Task: estimate the PBEsol result for magnetite (Fe3O4) (Fd-3m) (+3% uniaxial strain along [001], other dimensions held) (remark: doubtful; without LO-TO splitting).
Answer: highest zone-center phonon frequency 598 cm⁻¹
As measured, unstrained Fe3O4 (magnetite (inverse spinel), Fd-3m) has a highest zone-centre phonon of 667 cm⁻¹ (micro-Raman).

Task: estimate the r2SCAN result for Mo2Nb2Ta (Cmcm, orthorhombic).
Answer: mean Bader charge (Ta) 0.38 e, mean Bader charge (Nb) 0.42 e and mean Bader charge (Mo) -0.61 e

Q: What does HSE06 give for OsLi6RbO6 (R-3m, rhombohedral)?
A: The theoretical band gap is 3.2 eV.

Task: estimate the r2SCAN result for AgNb2O6 (P21/c).
Answer: mean Bader charge (Ag) 1.09 e, mean Bader charge (Nb) 2.88 e and mean Bader charge (O) -1.14 e

Task: estimate the r2SCAN result for IrYbF6 (Fm-3m, cubic).
Answer: magnetisation 0.082 T

Q: What does HSE06 give for MnCuBr3 (P2_1/m, monoclinic)?
A: The theoretical least direct gap is 3.30 eV.

Task: estimate the r2SCAN+U+rVV10 result for Cr3Na2Cl8 (C2/m, monoclinic).
Answer: electrons per atom (filled shells, Cr 3d) 4.6, band centre from the valence band top (filled shells, Cr 3d) -1.92 eV, electrons per atom (filled shells, Cl 3p) 5.6 and band centre from the valence band top (filled shells, Cl 3p) -3.81 eV

Task: estimate the r2SCAN+rVV10 with HSE06 band edges result for the CaMg2Bi2(0001)/Cs2Se3(110) interface.
Answer: valence offset (film less substrate) 1.47 eV and conduction offset (film less substrate) 0.400 eV